DFT (r2SCAN) run on Ti-Ir-Al compound Ti2IrAl3 in P63/mmc finished: volume-normalised absorption cross-section of a small spherical particle in water over 400–700 nm = 16 μm²/μm³, volume-normalised absorption cross-section of a small spherical particle in water over 700–1350 nm = 4.6 μm²/μm³
DFT (r2SCAN) run on Ba-Sr-Ca compound Ba2Sr5Ca2 in C2/m finished: Sr–Sr nearest-neighbor distance = 4.00 Å, minimum strontium–calcium bond distance d_min = 4.06 Å, Ba–Ba nearest-neighbor distance = 4.17 Å
r²SCAN+rVV10 run on Ca1 O3 Te1 in Pca21 finished: B/G = 1.84, v_l = 3.51 km/s, transverse wave speed c_T = 1.97 km/s, Debye-averaged speed of sound = 2.19 km/s, Debye temperature (Θ_D) = 255 K, minimal lattice thermal conductivity (k_min) = 0.63 W/mK
r²SCAN+rVV10 shifted to the HSE06 gap run on rubidium lead magnesium chloride Rb3PbMg2Cl9 in P-3m1 finished: direct-transition absorption onset at α = 1 × 10⁴ cm⁻¹ = 5.34 eV, calculated absorption threshold measured from the band-gap energy = 0.35 eV, direct-transition absorption onset at α = 10 × 10⁴ cm⁻¹ = 5.36 eV, α_dir(589 nm) = 0.00 per μm, ideal solar cell efficiency for a 0.5 μm thick absorber with direct absorption only = 0.0 %
r²SCAN+rVV10 run on technetium chloride TcCl4 in Pbca finished: zz component of the Tc electric-field-gradient tensor in its principal axis system = 3.52 ×10²¹ V/m², η_Q(Tc) = 0.18, unsigned quadrupole coupling constant (QCC) of Tc = 11.0 MHz, highest NQR transition frequency for Tc = 1.82 MHz
r²SCAN shifted to the HSE06 gap run on magnesium indium aluminum fluoride MgInAlF6 in P312 finished: direct-transition absorption onset at α = 1 × 10⁴ cm⁻¹ = 5.12 eV, calculated absorption threshold measured from the band-gap energy = 0.18 eV, direct-transition absorption onset at α = 10 × 10⁴ cm⁻¹ = 5.15 eV, α_dir(589 nm) = 0.00 per μm, ideal solar cell efficiency for a 0.5 μm thick absorber with direct absorption only = 0.0 %
DFT (r2SCAN) run on Sr-Pt-Ga compound Sr3PtGa2 in Pnma finished: avg. Bader charge (Sr) = 1.28 e, avg. Bader charge (Pt) = -1.72 e, avg. Bader charge (Ga) = -1.07 e
DFT (r2SCAN) run on B4 Ca2 Co1 Ir2 Rh2 in Fmmm finished: electronic density of states at the Fermi level N(E_F) = 0.34 per eV per atom
DFT (r2SCAN) run on Ca2RhN2 in I4/mmm finished: real permittivity ε′ at 633 nm = 9.9, imaginary part of the dielectric function at 633 nm = 11
rVV10 run on V2MoWO10 in P-4 (remark: not the ground state) finished: volume per atom = 13.4 A^3/atom
r²SCAN+U run on strontium lanthanum chromium oxide SrLa2Cr2O7 in I4/mmm finished: net magnetization = 0.00 Bohr magnetons per atom
DFT (r2SCAN) run on LaC2/AlSb (001) stack finished: energy per unit interface area = 0.27 J/m^2
r²SCAN+rVV10 shifted to the HSE06 gap run on barium lutetium telluride BaLu2Te4 in Pnma finished: calculated absorption threshold measured from the band-gap energy = 0.88 eV, direct-transition absorption onset at α = 10 × 10⁴ cm⁻¹ = 2.84 eV, α_dir(589 nm) = 0.70 per μm, ideal solar cell efficiency for a 0.5 μm thick absorber with direct absorption only = 12.2 %
DFT (PBEsol) run on AlGa2As2Sb in P3m1 finished: wavenumber of the lowest-lying optical phonon at the Brillouin zone centre (negative if imaginary) = 46.45 cm^-1, average lattice thermal conductivity at 300 K = 20.66 W/mK, basal-plane (⊥ c) lattice thermal conductivity at T = 300 K = 22.08 W/mK, lattice contribution to the c-axis thermal conductivity at 300 K = 17.83 W/mK, directionally averaged lattice thermal conductivity at 300 K without isotope scattering = 21.03 W/mK
DFT (r2SCAN) run on Al5 Li1 N4 O2 in P2/m finished: volume per atom = 10.7 A^3/atom
DFT (r2SCAN) run on O4 Se1 Sr1 in Cmce finished: hole effective mass along the a axis = 4.6 mₑ, effective mass of holes in the b direction = 4.7 mₑ, hole eff. mass (c direction) = 7.2 mₑ
DFT (r2SCAN) run on As1 Bi1 Ca2 O6 in Cmc21 finished: largest linear electro-optic coefficient = 1.21 pm/V, maximum n³r = 7.46 pm/V, maximum n³r/ε with ε along the applied field = 0.50 pm/V
DFT (PBEsol) run on Fe-Co-Pt compound FeCo3Pt2 in P2/m finished: wavenumber of the lowest-lying optical phonon at the Brillouin zone centre (negative if imaginary) = 73.75 cm^-1
r²SCAN shifted to the HSE06 gap run on potassium platinum carbide K2PtC2 in P-3m1 finished: calculated absorption threshold measured from the band-gap energy = 0.04 eV, direct-transition absorption onset at α = 10 × 10⁴ cm⁻¹ = 1.73 eV, ideal solar cell efficiency for a 0.5 μm thick absorber with direct absorption only = 28.8 %
DFT (r2SCAN) run on Ca-La-Au compound Ca2LaAu3 in P4/mmm finished: unscreened free-carrier plasma energy ħω_p = 5.00 eV, smallest eigenvalue of the unscreened plasma frequency tensor = 4.44 eV, lowest volume plasmon energy E_p = 10.78 eV, plasmonic figure of merit −ε′/ε″ at 633 nm = 1.3, absorptance averaged over the solar spectrum in the opaque limit = 33 %, luminous transmittance of a 10 nm thick film = 56 %
HSE06+D3(BJ) run on hafnium selenide HfSe3 in P21/m, +0.75% shear strain between [100] and [010] finished: wavenumber of the lowest-lying optical phonon at the Brillouin zone centre (negative if imaginary) = 51.62 cm^-1
DFT (r2SCAN) run on Sc8FeAg2 in C2/m finished: resistivity–mean free path product along the worst axis = 103 ×10⁻¹⁶ Ω m²
DFT (r2SCAN) run on cesium calcium cadmium fluoride Cs4CaCd3F12 in Im-3m finished: m_e* = 0.51 mₑ
DFT (r2SCAN) run on B2 P1 V5 in I4/mcm, neutral H interstitial, 32-atom cell, from the pure elements finished: defect formation enthalpy ΔH_f = -0.42 eV
DFT (LDA) run on WNi2 in Immm finished: E_form = -0.13 eV per atom
DFT (r2SCAN) run on LiSb3O8 in P21/c finished: Sb 5s electron count per atom (filled states) = 0.7, VBM-referenced center of mass of the occupied Sb 5s partial DOS = -8.51 eV, Sb 5p electron count per atom (filled states) = 1.1, VBM-referenced center of mass of the occupied Sb 5p partial DOS = -4.99 eV, O 2p electron count per atom (filled states) = 5.1, VBM-referenced center of mass of the occupied O 2p partial DOS = -2.67 eV
DFT (PBEsol) run on calcium niobium oxide Ca2Nb2O7 in P21 finished: volume per atom = 12.6 A^3/atom [experiment: volume 12.75 Å³/atom (diffraction)]
hybrid DFT (HSE06) run on nickel gallium vanadium selenide Ni3GaVSe8 in R3m, on the lattice of Mn3GaVSe8 finished: calculated energy gap = 0.00 eV
hybrid DFT (HSE06) run on CsNa3P4O12·4H2O in Imm2 finished: calculated energy gap = 7.04 eV
DFT (r2SCAN) run on Pd-Ag-Au compound PdAg5Au2 in Cm finished: mean interband ε″ (800–2500 nm) = 28
DFT (r2SCAN) run on La-Cu-Zn compound La3CuZn2 in Cmmm finished: net magnetization = 0.00 Bohr magnetons per atom
DFT (r2SCAN) run on NaLa2IrO6 in P21/c finished: mean on-site interatomic force constant (IFC) for Na = 97 N/m, mean on-site interatomic force constant (IFC) for La = 159 N/m, mean on-site interatomic force constant (IFC) for Ir = 665 N/m, mean on-site interatomic force constant (IFC) for O = 171 N/m